DFT results

crystal & symmetry & functional & remark & result & lab value \\
\hline
LaMnSi$_2$ & Cmcm, no. 63 & r2SCAN meta-GGA & - & max. atomic moment 3.50 μ_B; magnetic polarization J 0.00 T; abs((N_↑ − N_↓)/(N_↑ + N_↓)) at E$_F$ 0.00 %; energy of the lowest non-ferromagnetic order relative to the ferromagnetic state -81 meV per magnetic atom & ordered moment = 2.07 μB (TbFeSi2 type, for Mn, neutron diffraction), saturation moment per atom = 0.45 μB (powder, 4.2 K, magnetisation extrapolated to infinite field) \\
Hf(10-10)/AlGaN$_2$(010) [wurtzite (10-10)] interface & - & r2SCAN+rVV10 with HSE06 band edges & this method failed a lab check: a barrier's change between two metals on one substrate & n-SBH 1.99 eV; p-SBH 2.40 eV & - \\
SnZnSeTe & P6$_3$mc, no. 186 & GLLB-SC & doubtful & electron band mass 0.11 m₀ & - \\
RbCuCoTe$_2$ & I-4m2, no. 119 & MS-PBEl & - & magnetic moment per atom 0.54 μB per atom & - \\